Computed values

With DFT-HSE06, we obtain for the (201̄) surface plane of C₄H₅LiO₂ [C2/c, No. 15] (H (out of H₃CO) termination above HC, H, C, H₂CO (out of H₃CO) and LiC, from the bulk band edges) a surface IP of 6.9 eV.
With DFT-r2SCAN, we obtain for mazorite (Ba₃O₈P₂) a K_0 of 80 GPa.
With DFT-r2SCAN, we obtain for the (001) surface plane of double perovskite NbO₆ScSr₂ [P2₁/c, No. 14] (Sr₂O₂ termination above 2 O, from the bulk band edges) a conduction band minimum below the vacuum level of 0.8 eV.
With r2SCAN+rVV10, we obtain for Eu₂I₆Sr [P3̄1m, No. 162] a Eu local moment of 6.93 Bohr magnetons.
With DFT-r2SCAN, we obtain for Ag₂MgS₄Sn [I4̄, No. 82] (calculated at 300 K) a frequency at which the normalised accumulated lattice thermal conductivity for 100 nm crystallites reaches 50% of 29 cm⁻¹ and a frequency at which the normalised accumulated lattice thermal conductivity for 100 nm crystallites reaches 90% of 104 cm⁻¹.
Calculations on conduction electrons in Ba₂HfO₄ [I4/mmm, No. 139] with r2SCAN + SOC yield a S at carrier concentration 1e+18 cm⁻³ and T = 900 K of -618 μV K⁻¹, a S at carrier concentration 1e+19 cm⁻³ and T = 900 K of -422 μV K⁻¹, a S at carrier concentration 1e+20 cm⁻³ and T = 900 K of -244 μV K⁻¹ and a S at carrier concentration 1e+21 cm⁻³ and T = 900 K of -124 μV K⁻¹.
With r2SCAN+rVV10, we obtain for niobium phosphide (001) [I4₁md] grown on aluminum arsenide (110) [F4̄3m] a shortest film–substrate distance of 2.59 Å.
Calculations on conduction electrons in AlNaSe₂ [I4/mcm, No. 140] with HSE06 + SOC yield a S at carrier concentration 1e+18 cm⁻³ and T = 600 K of -381 μV K⁻¹, a S at carrier concentration 1e+19 cm⁻³ and T = 600 K of -193 μV K⁻¹ and a S at carrier concentration 1e+20 cm⁻³ and T = 600 K of -61 μV K⁻¹.
Calculations on beta-P₄Ru with BEEF-vdW yield a unit cell dimension a of 4.755 Å, a unit cell dimension b of 7.211 Å, a lattice constant c of 7.593 Å, an α of 111.11 degrees, a crystallographic angle β of 90.36 degrees and a unit-cell parameter γ of 100.46 degrees. When P4Ru (P-1) is measured, a = 4.713 Å (diffraction, on the paper's own axes).
With DFT-r2SCAN, we obtain for a neutral vanadium monovacancy in SeV [P6₃/mmc, No. 194] (μ_V at the V-rich limit) a formation energy of 1.5 eV.
With r2SCAN+U shifted to the HSE06 gap, we obtain for Ag₂FeNpO₆ [C2/m, No. 12] a n(589 nm) at 11° from the a axis of 3.05, a refractive index for 589 nm light polarised at an angle of 6° to the b-axis of 3.15 and a principal index of refraction at λ = 589 nm with vibration direction 25° from c of 3.25.
With DFT-r2SCAN, we obtain for BaCuNiSi [P6̄m2, No. 187] an absorptive part of the interband relative permittivity at 0.5 eV of 27, an absorptive part of the interband relative permittivity at 0.75 eV of 22, an absorptive part of the interband relative permittivity at 1 eV of 19, an absorptive part of the interband relative permittivity at 1.25 eV of 16, an absorptive part of the interband relative permittivity at 1.5 eV of 12 and an absorptive part of the interband relative permittivity at 2 eV of 9.3.
Calculations on Ba₃P₂Sb₂SrZn₂ [Pm, No. 6] with DFT-HSE06 yield a K_0 of 31 GPa.
Calculations on As₃Te₄Y₈Zn [R3̄m, No. 166] with r2SCAN+rVV10 yield a V_zz(As) of -0.89 ×10²¹ V/m², a (V_xx − V_yy)/V_zz at the As site of 0.62, an abs(C_Q) for As of 6.68 MHz and a highest nuclear quadrupole resonance frequency of arsenic of 3.55 MHz.
With r2SCAN + SOC, we obtain for FeNi₉Ti₂ [P4/mmm, No. 123] a titanium orbital moment m_orb for S ∥ c of -0.002 Bohr magnetons and an orbital moment μ_L of Ti for spins parallel to the a axis of -0.002 Bohr magnetons.
Calculations on a vanadium monovacancy in AsRuV [F4̄3m, No. 216] (under the most favorable growth conditions for the defect) with r2SCAN with HSE06 band edges yield an E_form (E_F at midgap) of 1.19 eV.
With DFT-r2SCAN, we obtain for Rh₃Si₂Sr₃ [Pnma, No. 62] a Fermi-level density of states of 0.51 per eV per atom.
With optB88-vdW, we obtain for NaCu2LaSb2 [P-3m1] a near-Fermi-level density of states (DOS, window half-width ≈ 0.2 eV) of 0.128 states/eV per atom.
Calculations on orthorhombic SrPbO3 [Pnma] with RPBE yield a mean atomic volume of 16 A^3/atom. Experiment gives it a volume of 14.54 Å³/atom (diffraction).
With DFT-r2SCAN, we obtain for AuBa₄Pt₃ [Pmm2, No. 25] a computed band gap of 0.0 eV.
With r2SCAN shifted to the HSE06 gap + SOC, we obtain for C₂H₄F₂O₆Pb₂S₂ [C2/c, No. 15] an index of refraction along b at a wavelength of 589 nm of 1.83, a refractive index at 589 nm nearly normal to the ab plane of 1.84 and a n(589 nm) at 4° from the a axis of 1.85.
With r2SCAN+U, we obtain for the (011̄2) surface plane of Al₃FeO₈Zn₂ [R3̄m, No. 166] (half a layer of Al₂O₄ termination above Zn, from the bulk band edges) a conduction band minimum below the vacuum level of 4.0 eV.
Calculations on MgCr2S4 [Fd-3m] with DFT-r2SCAN yield a number of electrons in occupied 3d states per Cr atom of 4.6, a centroid of the occupied Cr 3d PDOS (E_VBM = 0) of -1.86 eV, a number of electrons in occupied 3p states per S atom of 4.9 and a centroid of the occupied S 3p PDOS (E_VBM = 0) of -2.63 eV.
With DFT-HSE06, we obtain for CaTi4Se8 [R-3m] a computed smallest valence-to-conduction band separation at the same k-point of 0.36 eV.
Calculations on Mg₃₀NaO₃₂Y [P4/mmm, No. 123] with DFT-HSE06 yield a computed band gap of 6.3 eV.
With DFT-HSE06, we obtain for B on Si's site next to Hf on Si's site in β-Si3N4 [P63/m] (remark: some electrons of B_Si–Hf_Si(-2) may be the host's own) a (−/2−) thermodynamic transition level above the valence band edge of 5.16 eV and a (−/2−) thermodynamic transition level below the conduction band edge of 0.61 eV.
Calculations on SrCa2F7 [C2/m] with DFT-r2SCAN yield an abs(C_Q) for Ca of 1.06 MHz and a highest nuclear quadrupole resonance frequency of calcium of 0.228 MHz.
With r2SCAN+rVV10, we obtain for amorphous Sb₃₈Se₆₂ a gravimetric density of 5.252 g/cc, a mean bond length of 2.650 Å and a formation energy relative to the pure elements of -0.176 eV/atom.
With PET-OMAD-S+D3(BJ) (machine-learned potential), we obtain for CsRbIn2Cl6 [Cm] a formation energy per atom of -1.5 eV/atom.
Calculations on the (100) surface plane of FeLaMnSi₂ [I4̄m2, No. 119] (7.9 Å thick film) with DFT-HSE06 yield a total magnetic moment per atom of 1.2 μB/atom.
With r2SCAN+U+rVV10, we obtain for N₂O₇V [P1̄, No. 2] a mean atomic volume of 13 A^3/atom.
With r2SCAN+U shifted to the HSE06 gap, we obtain for CaO₁₃P₃Ti₃ [P2₁/m, No. 11] a computed absorption onset relative to the band gap of 0.60 eV, a direct absorption onset at α = 10 μm⁻¹ of 5.81 eV, a direct optical absorption coefficient α at λ = 589 nm of 0.00 per μm and an ideal solar cell efficiency η (thickness L = 0.5 μm, direct absorption) of 3.4 %.